TaIrSi (space group Pnma) / r²SCAN / modulus of rigidity: 139 GPa / Young's modulus of elasticity: 358 GPa / negative ratio of transverse to axial strain: 0.29 / theoretical density: 15.1 g/cm^3 / bulk modulus −V(∂P/∂V): 278 GPa / A^U: 0.16
ordered In0.8Al0.2P (space group I-4m2) / GFN1-xTB (tight binding) / frequency of the lowest Γ-point optical mode (negative values denote imaginary frequencies): 47.43 cm-1
BaTl2Te4 (space group P4/nbm) / PET-OMAD-S (machine-learned potential) / frequency of the lowest Γ-point optical mode (negative values denote imaginary frequencies): 29.93 cm-1
YbOBr (space group P4/nmm), temp. 600 K / r²SCAN+rVV10 / heat-carrier mean free path (median): 3.8 nm / κ-weighted median phonon speed: 2.2 km/s / median relaxation time τ of the heat carriers: 2.2 ps
Ca(SCN)2 (space group C2/c), S-on-N antisite defect (SN) / r²SCAN with HSE06 band edges / unpaired electron number in the q = +1 state: 0.00 / unpaired electron number in the q = 0 state: 1 / unpaired electron number in the q = -1 state: 0.00 / unpaired electron number in the q = -2 state: 1 / unpaired electron number in the q = -3 state: 0.00
TiRuNi3Al3 (space group Amm2) / GGA-PBEsol / cell volume per atom: 12.5 Å3/atom
BaRh2Sb (space group R-3m), (10-10) face, 7.8-Å-thick slab / r²SCAN (remark: doubtful: the average over energy may be far from the value at the Fermi level itself, and can even change the other way) / density of electronic states g(E) within roughly 0.2 eV on either side of the Fermi level: 0.493 states/eV per atom
MgCoGaO4 (space group Imma) / r²SCAN / bulk modulus B: 208 GPa
CaPb2RuO6 (space group R-3) / r²SCAN / magnetic moment: 0.20 μB/atom
Nd2W2O7(TeO3)2 (space group P-1) / r²SCAN / bulk/shear modulus ratio: 1.58 / longitudinal elastic wave velocity (vl): 4.36 km/s / shear wave velocity: 2.56 km/s / average sound speed v_avg: 2.83 km/s / Debye temperature θD: 350 K / minimum lattice contribution to the thermal conductivity: 0.91 W/(m K)
Au3HfTe4 (space group P-43m) / r²SCAN+rVV10 / calculated band gap: 0.00 eV
Ti2Ta4N3 (space group Cm) / mBEEF / ΔHf: -1.09 eV/atom
amorphous Ta0.8Si0.2O2.4 on GaN / r²SCAN with hybrid band edges (remark: a learned potential made the glass) / hole barrier height: 1.556 eV
demicheleite-(I) (BiSI), r2SCAN+rVV10 optimized structure / B3LYP (remark: it relaxed far from the starting structure) / calculated minimum vertical gap between the valence and conduction bands: 2.87 eV; vs experimental value: smallest direct gap 1.63 eV (room-temperature photoluminescence peak)
Ti6VMoC4 (space group R3m), neutral O interstitial (O_i), simulation box of 24 atoms / MGGAC / density of electronic states g(E) within roughly 0.4 eV on either side of the Fermi level: 0.617 states/eV per atom
RbPd2Ge2 (space group I4/mmm) / r²SCAN+rVV10 / surface energy weighted by Wulff facet area fractions: 0.67 J m-2 / fractional area of the dominant set of symmetry-equivalent faces on the Wulff polyhedron: 30 % / flatness of the crystal's equilibrium form: 1.67 / elongation of the Wulff shape: 1 / Wulff shape sphericity Ψ: 0.91 / E_f of a 5 nm nanoparticle: -0.215 eV/atom